gallium monophosphide (GaP), -0.75% (001) biaxial strain by rSCAN => hole mass (harmonic mean over directions) 0.226 m_e, energy relative to the unstrained cell 1.128 meV/atom, mean in-plane stress, positive in tension -1.159 GPa; vs experiment: unstrained GaP (F-43m): hole mass 0.6 m_e (weighted average)
CaMoPt in F-43m by PBE => density 8.31 g/cm³, energy above competing phases 971 meV/atom, cohesive energy 4.20 eV/atom, states at Fermi level 1.04 per eV per atom
Lu2SnC in P63/mmc by r²SCAN => volume 21 Å³/atom
chromium antimony trisulfide (CrSbS3) in Pnma, double counting: following, kelvin: 600 by PBEsol+DMFT at 600 K, paramagnetic => paramagnet's gap by DMFT 1.2 eV, paramagnet's largest lasting local moment along one axis by DMFT 3.1 μB, largest instantaneous local moment along one axis by DMFT 3.33 μB; vs experiment: CrSbS3 (Pnma): band gap 0.9 eV (resistivity against temperature)
Th2Ru3Ga in R-3m by r²SCAN => volume 19 Å³/atom
CdSnSSe in R3m by PBEsol => energy of formation -0.5 eV/atom
BaSnS2 in P21/c, (010) surface, 12.5 Å film by r²SCAN => surface ionization energy 4.0 eV
AuPS4 in P-1 by DD-r2SCANH with spin-orbit coupling => calculated band gap 2.3 eV
ordered ZnTe0.25Se0.75 in P-43m by vdW-DF-cx => calculated band gap 1.1 eV
CsKCo2O5 in R-3m by r2SCAN+U => largest atomic moment 2.75 μB, magnetisation 0.00 T, lead of parallel spins over the best other order -460 meV per magnetic atom
fluorite cadmium difluoride by WC => volume 13 Å³/atom; vs experiment: volume 13.03 Å³/atom (diffraction)
Tl2TiO3 in P21/m by r2SCAN+rVV10 => energy of formation -2.1 eV/atom
MoReS4 in Pmma, two-dimensional crystal, 1-layer by rev-vdW-DF2 => cleavage energy 0.5 J/m2
ZnGeN2 in I-42d by r2SCAN, averaged at 300 K => mean hole mass 0.86 mₑ
LiGa(CN2)2 in C2/m by r2SCAN, of the electrons alone => birefringence 0.704, refractive index 1.964
In3BP4 in P-43m by PBEsol (remark: doubtful) => mean electronic relative permittivity 13.43, long-wavelength refractive index (mean over directions) 3.664
Sb2AlP3 in I-4m2 by r2SCAN+D3(BJ) => energy of formation 0.1 eV/atom
CsPbBr3 in Pmmn by HSEsol => net moment 0.0 μB/atom
zinc-blende ZnSe in F-43m by PBEsol => bulk modulus 66 GPa; vs experiment: bulk modulus 64 GPa
BaRu2O6 in P-31m by r²SCAN => volume 15 Å³/atom
MoRuSi in Pnma by r²SCAN => density 8.94 g/cm³, cohesive energy 5.93 eV/atom, states at Fermi level 0.50 per eV per atom
ordered Hf0.5Zr0.5Se2, neutral Hf vacancy in a sheet, periodic cell with 24 atoms by PBEsol (remark: doubtful) => calculated widest gap near the Fermi level 0.510 eV
H-phase Ti2AlC by PBEsol => energy of formation -0.8 eV/atom
Cs2NiSe2 in P-1 by r2SCAN+rVV10 => volume 33 Å³/atom
ordered Na0.5Li0.5Ta0.5Nb0.5O3 in R3 by r²SCAN => mean electron mass 1.43 m_e
dibismuth tritelluride (Bi2Te3) in R-3m, two-dimensional crystal, 3 ML by PBE+D3(BJ) => cleavage energy 0.5 J/m2
MgCu2-type BaPd2 by LDA (VWN) => density of states within about 0.2 eV of the Fermi level 0.258 states/eV per atom
LaP3 in C2/m by r²SCAN => density 4.70 g/cm³, cohesive energy 4.37 eV/atom, states at Fermi level 0.427 per eV per atom
Pd15Al16 in Fm-3m by r²SCAN => net moment 0.0 μB/atom
12R-Ba4Mn3NbO12 by r²SCAN => largest atomic moment 2.28 μB
Tl3GaCl5 in P-3 by PBE => calculated band gap 3.2 eV
Ba4Cu3MnO12 in Im-3m by r²SCAN => largest atomic moment 2.53 μB, magnetisation 0.00 T, size of the spin polarisation at Fermi level 0.0 %, lead of parallel spins over the best other order -6 meV per magnetic atom